{"formula": "Mg2CuAu5", "sg": "Pbam", "xc": "r2SCAN", "volume per atom [A^3/atom]": 17}
{"formula": "monoclinic CuAl₂SiTe₆", "sg": "C2, monoclinic", "xc": "r2SCAN+rVV10", "volume per atom [A^3/atom]": 30}
{"formula": "orthorhombic CaMgGa₄", "sg": "Immm, orthorhombic", "xc": "r2SCAN", "volume per atom [A^3/atom]": 20}
{"formula": "NiIn2", "sg": "Fm-3m", "xc": "r2SCAN", "volume per atom [A^3/atom]": 20}
{"formula": "orthorhombic perovskite BaPuO₃", "experiment": "volume = 16.84 Å³/atom (diffraction)", "xc": "r2SCAN", "volume per atom [A^3/atom]": 17}
{"formula": "tetragonal Ti₂VBi", "sg": "P4/mmm, tetragonal", "xc": "PBEsol", "volume per atom [A^3/atom]": 17}
{"formula": "cubic ZrSnPt₆", "sg": "Fm3̄m, cubic", "xc": "PBEsol", "volume per atom [A^3/atom]": 16}
{"formula": "Hf2SnO6", "sg": "P-31m", "xc": "r2SCAN", "volume per atom [A^3/atom]": 12}
{"formula": "monoclinic RbLi(NO₃)₂", "sg": "P2₁, monoclinic", "xc": "r2SCAN", "volume per atom [A^3/atom]": 14}
{"formula": "orthorhombic NbPdCu₂", "sg": "Pmmn, orthorhombic", "xc": "r2SCAN", "volume per atom [A^3/atom]": 14}
{"formula": "AlP", "sg": "Pbca", "xc": "r2SCAN", "volume per atom [A^3/atom]": 21}
{"formula": "tetragonal Cs₂ZnO₂", "sg": "I4/mmm, tetragonal", "xc": "PET-OMat-S (machine-learned potential)", "volume per atom [A^3/atom]": 28}
{"formula": "tetragonal La₂Pd₂Sb", "sg": "P4/mbm, tetragonal", "xc": "r2SCAN", "volume per atom [A^3/atom]": 25}
{"formula": "orthorhombic Cu₁₀InPb", "sg": "Pmmm, orthorhombic", "xc": "PBEsol", "volume per atom [A^3/atom]": 13}
{"formula": "monoclinic Mn₃Ni₂IrSi₆", "sg": "C2/m, monoclinic", "xc": "r2SCAN+rVV10", "volume per atom [A^3/atom]": 11}
{"formula": "Zr2IrPd3Si4", "sg": "P-4m2", "xc": "r2SCAN", "volume per atom [A^3/atom]": 16}
{"formula": "tetragonal TaVPd₂", "sg": "P4mm, tetragonal", "xc": "vdW-DF3-opt1", "volume per atom [A^3/atom]": 15}
{"formula": "tetragonal CuBS₂", "sg": "I4̄2d, tetragonal", "xc": "r2SCAN", "volume per atom [A^3/atom]": 14}
{"formula": "ε-Ti₂N", "case": "-3% biaxial strain parallel to (110)", "experiment": "unstrained Ti2N (P42/mnm): volume = 12.37 Å³/atom (diffraction)", "xc": "GFN1-xTB (tight binding)", "volume per atom [A^3/atom]": 12}
{"formula": "tetragonal LiSc₂Al₅", "sg": "I4/mmm, tetragonal", "xc": "r2SCAN+rVV10", "volume per atom [A^3/atom]": 17}
{"formula": "orthorhombic CuFeO(PO₄)", "sg": "Pnma, orthorhombic", "experiment": "volume = 10.77 Å³/atom (diffraction)", "xc": "r2SCAN+U", "volume per atom [A^3/atom]": 11}
{"formula": "L10 NiPd", "sg": "P4/mmm", "xc": "MACE-MPA-0 (machine-learned potential)", "volume per atom [A^3/atom]": 13}
{"formula": "triclinic CuAu₃O₆", "sg": "P1, triclinic", "xc": "r2SCAN", "volume per atom [A^3/atom]": 12}
{"formula": "tetragonal YLuPAsO₈", "sg": "I4̄m2, tetragonal", "xc": "r2SCAN", "volume per atom [A^3/atom]": 12}